First-principles data

r2SCAN meta-GGA run on Sr2Au4In3Sn in P-4m2 finished: resistivity × MFP, worst axis = 54.5 ×10⁻¹⁶ Ω m²
r²SCAN+U run on Ni15Te12O34Cl10 in P-1, no. 2 finished: ΔEf = -1.18 eV/atom
r²SCAN+rVV10 run on cubic Co2FeGa(111)/rhombohedral Ge4As2Te7(0001) interface finished: shortest nearest-neighbour distance across the interface = 2.56 Å, interface dipole potential step ΔV = -0.0164 eV
r²SCAN+rVV10 shifted to the HSE06 gap run on AgLaBaS3 in Cmcm, no. 63 finished: refractive index n (λ → ∞) = 2.41, high-frequency dielectric constant ε∞ = 5.80, 589 nm refractive index = 2.55, long-wavelength refractive-index anisotropy = 0.069, birefringence value (Δn) at λ = 589 nm = 0.080, Abbe number = 13
r2SCAN meta-GGA run on thiospinel Zr2CuS4, (100) slab, Zr2S4 termination above Cu finished: electron work function = 4.34 eV
r²SCAN+rVV10 run on Fd-3m YNi2(111) on P42/mnm GeO2(101) finished: shortest nearest-neighbour distance across the interface = 1.91 Å
AM05 run on delta-Al3Ni2 in P-3m1 finished: DOS within ~0.2 eV of EF = 0.259 states/eV per atom
r2SCAN meta-GGA run on In4MgLaO8 in R3m, no. 160 (remark: metallic, and in good metals electrons carry most of the heat) finished: bulk-to-shear modulus ratio = 3.90, vl = 5.40 km s⁻¹, speed of sound (transverse waves) = 2.36 km s⁻¹, vm = 2.67 km s⁻¹, θD = 328 K, minimum lattice thermal conductivity κ_min = 0.96 W/(m·K)
DFT-LDA run on Tl2PBi in I-42d, no. 122 finished: DOS within ~0.2 eV of EF = 0.114 states/eV per atom
r2SCAN meta-GGA run on Pd4La3Ge4 in Immm, no. 71 (remark: metallic, and in good metals electrons carry most of the heat) finished: carrier thermal conductivity at 300 K according to the Wiedemann–Franz law = 8.8 W/(m·K), bulk-to-shear modulus ratio = 3.17, vl = 4.23 km s⁻¹, speed of sound (transverse waves) = 1.99 km s⁻¹, vm = 2.24 km s⁻¹, θD = 241 K, minimum lattice thermal conductivity κ_min = 0.59 W/(m·K) [experiment: Debye temperature = 256 K (U3Ni4Si4-type, calorimetric, thermal relaxation calorimetry)]
r2SCAN meta-GGA run on LaRhAs in P-6m2 finished: plasma energy ħω_p = 4.26 eV, Fermi-surface rms average of vF = 4.86 ×10⁵ m/s, ρ·λ = 14.0 ×10⁻¹⁶ Ω m², smallest intraband plasma frequency = 2.22 eV, maximum Drude plasma frequency = 4.98 eV, ρλ product along the best axis = 10.8 ×10⁻¹⁶ Ω m²
r2SCAN meta-GGA run on NiLaSi in I4_1md, no. 109 finished: highest lattice vibrational frequency = 311 1/cm, mean vibrational frequency = 164 1/cm, Debye temp. (from avg. phonon frequency) = 314 K, largest gap in the vibrational density of states (VDOS) = 42 1/cm, zero-point energy = 30.4 meV atom⁻¹, constant-volume specific heat capacity at 298 K = 0.311 J/g·K [experiment: Debye temperature = 229 K (polycrystal, calorimetric, γT + βT³ fit of the normal-state heat capacity)]
r2SCAN meta-GGA run on BeKPO4 in Pna2_1, no. 33, 300 K finished: third- to second-order force ratio F3/F2 in percent at classical thermal displacements = 15
r²SCAN+rVV10 run on cubic LaZn(100)/orthorhombic GeSe(100) interface, lattice match 3 (remark: this method failed a lab check: work of separation) finished: separation work = 2.74 J/m2
r2SCAN meta-GGA run on BiK3O3 in I-43m, no. 217 finished: energy above the convex hull = 0.0 meV atom⁻¹, cohesive energy Ec = 3.43 eV/atom, mass density = 4.07 g/cc, E_form (SOC) = -1.476 eV/atom
r2SCAN meta-GGA run on Ca2N2I in C2/c finished: me* (DOS) = 3.2 m_0, effective conduction band density of states (300 K) = 1.4e+20 cm⁻³, CB1–CB2 separation within the CBM spin channel = 0.10 eV, effective hole mass = 3.4 m_0, DOS effective mass m*_DOS (holes) = 4.1 m_0, 300 K effective density of valence-band states NV = 2.1e+20 cm⁻³
r2SCAN meta-GGA run on GaBaAsF in P4/nmm, no. 129 finished: electric field gradient Vzz at Ba = 5.84 ×10²¹ V/m², η of the EFG at Ba = 0.00, absolute value of the nuclear quadrupole coupling constant of barium = 33.4 MHz, position of the highest-frequency peak in the barium NQR spectrum = 16.7 MHz, electric field gradient Vzz at Ga = -1.56 ×10²¹ V/m², η of the EFG at Ga = 0.00
r2SCAN meta-GGA run on Sn6V6Ti in P6/mmm, no. 191 finished: cohesive energy Ec = 4.18 eV/atom
LAK run on alpha-Cs3Sb2Cl9 in P321, no. 150 finished: average volume per atom = 33.3 Å^3/atom [experiment: volume = 33.68 Å³/atom (diffraction)]
HSE06 hybrid DFT run on RhCo2Sn in P4/mmm (remark: without LO-TO splitting) finished: highest optical phonon frequency at Γ = 232 1/cm
r2SCAN meta-GGA run on InCuY in P-62m, no. 189 finished: plasma frequency = 3.7 eV, square root of the mean-square Fermi velocity = 0.54 ×10⁶ m/s, ω_log = 12 meV, Allen–Dynes root-mean-square phonon frequency ω2 = 14 meV, λ⟨(ħω)²⟩ = 44 meV², median phonon energy weighted by α²F(ω)/ω = 12 meV
DFT (PBEsol) run on GaInW2O8 in Imm2, no. 44, P = 1.5 GPa finished: DOS within ~0.4 eV of EF = 0.442 states/eV per atom
HSE06 hybrid DFT run on MnLiAs in P4/nmm, no. 129 finished: calculated smallest valence-to-conduction band separation at the same k-point = 1.94 eV
HSEsol run on CrRb2F5 in P4/mmm, no. 123, substitutional O on the F site (O_F) (2-fold site), on 1 of 20 sublattice sites finished: calculated energy gap between occupied and unoccupied states = 2.720 eV, net spin magnetic moment per cell = 1 μ_B, maximum atom-resolved spin moment = 2.536 μ_B
HSE06 hybrid DFT run on beta-Si3N4 in P63/m, C on Si's site next to interstitial O (remark: C_Si–O_i(-4) can rearrange into a lower defect; some electrons of C_Si–O_i(-4) may be the host's own; C_Si–O_i(-4) may not be converged; some electrons of C_Si–O_i(-6) may be the host's own; C_Si–O_i(-6) may not be converged; C_Si–O_i can rearrange into a lower defect) finished: (−4/−6) charge transition level above the VBM = 5.76 eV, (−4/−6) charge transition level below the CBM = 0.01 eV
r²SCAN+rVV10 run on Ca6Se5 in C2/m, at 300 K finished: third- to second-order force ratio F3/F2 in percent at classical thermal displacements = 19, four-phonon scattering as a percentage of all scattering of heat-carrying phonons = 8
r2SCAN meta-GGA run on NbGe2/ZnO(0001) Schottky contact finished: interfacial energy γ = 1.33 J/m2
r²SCAN+rVV10 shifted to the HSE06 gap run on C20H18Fe3N4O18 in P-1, no. 2 finished: refractive index n (λ → ∞) = 2.04, high-frequency dielectric constant ε∞ = 4.16, long-wavelength refractive-index anisotropy = 0.625, birefringence value (Δn) at λ = 589 nm = 2.013, photon energy hν at the 1 per micron onset of direct absorption = 1.77 eV, calculated absorption onset relative to the band gap = 0.01 eV
r²SCAN+rVV10 with HSE06 band edges run on LiRb5O2Te in P4/mmm, no. 123, H interstitial (H_i), optimal growth conditions for forming the defect finished: formation energy E_f of the defect with charge +1 for a Fermi level at the top of the valence band = -0.92 eV, formation energy E_f of the defect with charge -1 for a Fermi level at the top of the valence band = 2.48 eV
AFQMC on cohesion (with the RPA's size correction) run on ZrSrN2 in I4_1/amd, no. 141 finished: cohesive energy from auxiliary-field quantum Monte Carlo = 5.677 eV/atom, relative correlation contribution to the cohesive energy = 46 %
r2SCAN meta-GGA run on CrMo4W5 in P4/mmm, no. 123 finished: interband ε2 at 3 eV = 24, interband ε2 at 5 eV = 24
r2SCAN meta-GGA run on Al2WTi5 in I4/mmm, no. 139 finished: magnetic moment per atom = 0.00 μB per atom